V4AgAuS8 (space group Cm), at 4.5 GPa | PBEsol+DMFT | Sommerfeld coefficient: 29.99 mJ/(mol K²)
Fe-Ni-Zn-Cd compound FeNiZn4Cd2 (space group P4/mmm) | PBEsol+DMFT | Sommerfeld coefficient: 71.576 mJ/(mol K²)
G-phase Ni16Cr6Si7 | r2SCAN | E_above_hull: 0.0 meV per atom | cohesive energy of the solid: 4.84 eV atom⁻¹ | total density of states (TDOS) at E_F: 0.57 per eV per atom | γ_bare: 39.2 mJ/(mol K²) | theoretical density: 7.16 g/cm³
Rh-Cu compound RhCu4 (space group I4/m) | PBEsol+DMFT | Sommerfeld coefficient: 4.940 mJ/(mol K²)
Mg2Pd3 (space group P4/mmm) | r2SCAN | E_above_hull: 57 meV per atom | cohesive energy of the solid: 3.74 eV atom⁻¹ | total density of states (TDOS) at E_F: 0.34 per eV per atom | γ_bare: 4.05 mJ/(mol K²) | theoretical density: 7.87 g/cm³
MnP-type platinum silicide (PtSi) | r2SCAN | E_above_hull: 0.0 meV per atom | cohesive energy of the solid: 5.86 eV atom⁻¹ | total density of states (TDOS) at E_F: 0.22 per eV per atom | γ_bare: 1.06 mJ/(mol K²) | theoretical density: 12.29 g/cm³ | SOC-corrected formation energy: -0.665 eV atom⁻¹; vs experiment: density 12.4 g/cm³ (orthorhombic, 298 K), formation enthalpy -120 kJ/mol, or -0.62 eV/atom (298.15 K)
Sc-Hf-Au compound Sc5HfAu6 (space group Immm) | r2SCAN | E_above_hull: 29 meV per atom | cohesive energy of the solid: 4.70 eV atom⁻¹ | total density of states (TDOS) at E_F: 0.62 per eV per atom | γ_bare: 17.4 mJ/(mol K²) | theoretical density: 11.27 g/cm³ | SOC-corrected formation energy: -0.819 eV atom⁻¹
Mn2Rh3Sb (space group P-3m1) | r2SCAN | E_above_hull: 3 meV per atom | cohesive energy of the solid: 4.75 eV atom⁻¹ | total density of states (TDOS) at E_F: 0.24 per eV per atom | γ_bare: 3.30 mJ/(mol K²) | theoretical density: 9.98 g/cm³ | SOC-corrected formation energy: -0.520 eV atom⁻¹
Y6Ga2S (space group P21/c) | r2SCAN | E_above_hull: 18 meV per atom | cohesive energy of the solid: 4.56 eV atom⁻¹ | total density of states (TDOS) at E_F: 0.44 per eV per atom | γ_bare: 9.27 mJ/(mol K²) | theoretical density: 4.80 g/cm³
CaYNi2 (space group Amm2) | r2SCAN | E_above_hull: 76 meV per atom | cohesive energy of the solid: 4.08 eV atom⁻¹ | total density of states (TDOS) at E_F: 0.61 per eV per atom | γ_bare: 5.76 mJ/(mol K²) | theoretical density: 4.91 g/cm³
1T-NbTe2 (space group P-3m1) | PBEsol+DMFT | Sommerfeld coefficient: 5.526 mJ/(mol K²); vs experiment: NbTe2 (C2/m): Sommerfeld coefficient 3 mJ/(mol K²)
Nb-Al compound Nb4Al (space group Fmmm) | r2SCAN | E_above_hull: 84 meV per atom | cohesive energy of the solid: 5.99 eV atom⁻¹ | total density of states (TDOS) at E_F: 0.84 per eV per atom | γ_bare: 9.90 mJ/(mol K²) | theoretical density: 7.54 g/cm³
MoSSe (space group P2_1/m) | PBEsol+DMFT | Sommerfeld coefficient: 1.341 mJ/(mol K²)
Mn-Pd-Au compound MnPd2Au (space group Fm-3m) | r2SCAN | E_above_hull: 64 meV per atom | cohesive energy of the solid: 4.06 eV atom⁻¹ | total density of states (TDOS) at E_F: 0.23 per eV per atom | γ_bare: 2.16 mJ/(mol K²) | theoretical density: 12.27 g/cm³ | SOC-corrected formation energy: -0.347 eV atom⁻¹
Sr-Ag-In-Bi compound Sr2Ag4InBi3 (space group P-4m2) | r2SCAN+rVV10 | E_above_hull: 79 meV per atom | cohesive energy of the solid: 3.06 eV atom⁻¹ | total density of states (TDOS) at E_F: 0.24 per eV per atom | γ_bare: 5.8 mJ/(mol K²) | theoretical density: 8.33 g/cm³ | SOC-corrected formation energy: -0.367 eV atom⁻¹
Co-Ni-Rh compound CoNi5Rh2 (space group Pbam) | r2SCAN | E_above_hull: 7 meV per atom | cohesive energy of the solid: 4.86 eV atom⁻¹ | total density of states (TDOS) at E_F: 0.86 per eV per atom | γ_bare: 16.24 mJ/(mol K²) | theoretical density: 10.01 g/cm³